Simulation summary

| Formula | Space group | Functional | Result | experimental value |
|---|---|---|---|---|
| monoclinic PuB$_{2}$O$_{6}$ | C2 | r2SCAN+rVV10 | magnetisation μ$_{0M}$ 0.20 T | - |
| Ba2SrTaO6 | P21/c | r²SCAN | magnetisation μ$_{0M}$ 0.071 T; electron spin polarisation at ε$_{F}$ -100 % | - |
| hexagonal EuBr$_{2}$F | P6$_{3}$/mmc | r2SCAN+rVV10 | magnetisation μ$_{0M}$ 0.72 T; electron spin polarisation at ε$_{F}$ 85 % | - |
| hexagonal Ce$_{2}$HSe$_{2}$F | P$\bar{6}$m2 | r²SCAN | magnetisation μ$_{0M}$ 0.20 T | - |
| monoclinic RuCa$_{2}$LiO$_{6}$ | P2$_{1}$/c | r²SCAN | magnetisation μ$_{0M}$ 0.10 T; electron spin polarisation at ε$_{F}$ 100 % | - |
| monoclinic Pu$_{2}$ThNa$_{3}$Se$_{6}$ | C2/m | r2SCAN+rVV10 | magnetisation μ$_{0M}$ 0.40 T; electron spin polarisation at ε$_{F}$ 100 % | - |
| hexagonal Bi$_{2}$FeHf$_{3}$Sc$_{3}$ | P$\bar{6}$2m | r²SCAN | magnetisation μ$_{0M}$ 0.18 T; electron spin polarisation at ε$_{F}$ 49 % | - |
| KAg2MoCl8 | P-1 | r2SCAN+U+rVV10 | magnetisation μ$_{0M}$ 0.040 T; electron spin polarisation at ε$_{F}$ 63 % | - |
| trigonal SnNpTlBr$_{6}$ | P$\bar{3}$1c | r2SCAN+U | magnetisation μ$_{0M}$ 0.13 T | - |
| monoclinic PuRb$_{3}$Cl$_{6}$ | P2$_{1}$/c | r2SCAN+U | magnetisation μ$_{0M}$ 0.16 T | - |
| triclinic PuRbH$_{2}$Cl$_{8}$ | P$\bar{1}$ | r2SCAN+rVV10 | magnetisation μ$_{0M}$ 0.10 T | - |
| monoclinic FeMnY$_{2}$Ge$_{2}$C | Cm | r²SCAN | magnetisation μ$_{0M}$ 0.090 T; electron spin polarisation at ε$_{F}$ 20 % | - |
| Fe6O5F7 | C2 | r2SCAN+U | magnetisation μ$_{0M}$ 0.058 T | - |
| Sr2CoFeO6 | Cmmm | r2SCAN+U | magnetisation μ$_{0M}$ 0.72 T; electron spin polarisation at ε$_{F}$ 50 % | SrFe0.5Co0.5O3 (alloy, Pm-3m): saturation moment per atom = 0.604 μB |
| Rb4Ce3CrS8 | R-3m | r2SCAN+rVV10 | magnetisation μ$_{0M}$ 0.16 T; electron spin polarisation at ε$_{F}$ 100 % | - |
| monoclinic V$_{4}$NiCuO$_{12}$ | C2 | r2SCAN+U | magnetisation μ$_{0M}$ 0.15 T | - |
| orthorhombic PtPd$_{4}$Mn$_{3}$ | Cmmm | r²SCAN | magnetisation μ$_{0M}$ 0.40 T; electron spin polarisation at ε$_{F}$ 0.0 % | - |
| orthorhombic YLaC | Pmmn | r2SCAN+rVV10 | magnetisation μ$_{0M}$ 0.023 T; electron spin polarisation at ε$_{F}$ -28 % | - |
| orthorhombic CrZn$_{2}$O$_{4}$ | Imma | r2SCAN+U | magnetisation μ$_{0M}$ 0.32 T; electron spin polarisation at ε$_{F}$ 100 % | - |
| tetragonal Ag$_{2}$La$_{5}$Sb | I4/mcm | r²SCAN | magnetisation μ$_{0M}$ 0.068 T; electron spin polarisation at ε$_{F}$ 2 % | - |
| rhombohedral Ce$_{3}$PbNa$_{4}$S$_{8}$ | R$\bar{3}$m | r²SCAN | magnetisation μ$_{0M}$ 0.020 T; electron spin polarisation at ε$_{F}$ 33 % | - |
| orthorhombic PuCe$_{3}$O$_{8}$ | Cmmm | r2SCAN+U | magnetisation μ$_{0M}$ 0.29 T | - |
| orthorhombic Ir$_{2}$RuNi$_{2}$ | Immm | r²SCAN | magnetisation μ$_{0M}$ 0.25 T; electron spin polarisation at ε$_{F}$ -27 % | - |
| Ti3Nb3Sn2 | R32 | r²SCAN | magnetisation μ$_{0M}$ 0.14 T; electron spin polarisation at ε$_{F}$ 9 % | - |